vdW-DF3-opt2 run on zircon gadolinium vanadate finished: length of lattice vector a = 7.214 Å, c lattice constant = 6.344 Å; vs measured: a = 7.211, c = 6.35 Å (zircon type, X-ray diffraction)
revPBE+D3 run on orthorhombic palladium monogermanide finished: length of lattice vector a = 5.769 Å, b lattice parameter = 3.464 Å, c lattice constant = 6.262 Å; vs measured: a = 5.782, b = 3.481, c = 6.259 Å (on the paper's own axes)
DFT-r2SCAN run on In₂AuTi (P4/mmm), [001] axis strained uniaxially by -3.6% finished: length of lattice vector a = 4.385 Å, c lattice constant = 3.945 Å, D_calc = 10.39 g/cm³, mean nearest-neighbor separation = 2.949 Å, minimum first-shell coordination distance d_min of Ti = 2.949 Å, longest Ti–X distance (X = first-shell neighbor) = 3.101 Å
DFT-PBEsol run on CuNi₄Co₃ (P4mm), Rh(Co) (next to 8 Co and 4 Cu), with 16.7% rhodium finished: length of lattice vector a = 2.469 Å, c lattice constant = 14.11 Å, ⟨d⟩ from the doped site to its 12 NNs = 2.520 Å, relative change in volume per atom = 2.305 %
DFT-r2SCAN run on AuBa₂Si (R3m) finished: length of lattice vector a = 4.521 Å, c lattice constant = 26.75 Å, D_calc = 5.257 g/cm³, mean nearest-neighbor separation = 3.000 Å
DFT-r2SCAN run on scandium tantalate (I4̄m2), [001] axis strained uniaxially by -2.25% finished: length of lattice vector a = 3.955 Å, c lattice constant = 10.04 Å, D_calc = 6.128 g/cm³, mean nearest-neighbor separation = 1.990 Å, minimum first-shell coordination distance d_min of Sc = 2.052 Å, longest Sc–X distance (X = first-shell neighbor) = 2.214 Å
HSE06+D3 run on SBr (Aea2) finished: length of lattice vector a = 13.86 Å, b lattice parameter = 7.255 Å, c lattice constant = 5.320 Å, D_calc = 2.780 g/cm³, mean nearest-neighbor separation = 2.078 Å, minimum first-shell coordination distance d_min of Br = 2.231 Å; vs measured: a = 13.49, b = 6.788, c = 5.245 Å (diffraction, on the paper's own axes)
DFT-r2SCAN run on D019 Ir₃W finished: length of lattice vector a = 5.510 Å, c lattice constant = 4.396 Å, D_calc = 21.86 g/cm³, mean nearest-neighbor separation = 2.712 Å; vs measured: a = 5.496, c = 4.39 Å (diffraction)
DFT-HSE06 run on TiCaP₂O₈ (C2/m), Ge(P), 1 of 6 replaced finished: length of lattice vector a = 8.165 Å, b lattice parameter = 5.279 Å, c lattice constant = 6.962 Å, ⟨d⟩ from the doped site to its 4 NNs = 1.744 Å, relative change in volume per atom = 1.390 %